Q: What does r²SCAN give for AlGa6In2 (No. 65)?
A: The plasma frequency is 7.35 eV, the square root of the mean-square Fermi velocity is 10.3 ×10⁵ m/s, the ρ·λ is 10.0 ×10⁻¹⁶ Ω m², the minimum plasma frequency is 6.52 eV, the ωp,max is 8.40 eV and the ρλ along the most favorable axis is 8.09 ×10⁻¹⁶ Ω m².

When Nb3Ge (Pm-3n) is measured, the plasma energy is 4 eV (film, far-infrared transmission).
Q: What does r²SCAN give for niobium-germanium (No. 86)?
A: The plasma frequency is 1.87 eV, the square root of the mean-square Fermi velocity is 2.05 ×10⁵ m/s, the ρ·λ is 30.9 ×10⁻¹⁶ Ω m², the minimum plasma frequency is 1.81 eV, the ωp,max is 2.00 eV and the ρλ along the most favorable axis is 28.0 ×10⁻¹⁶ Ω m².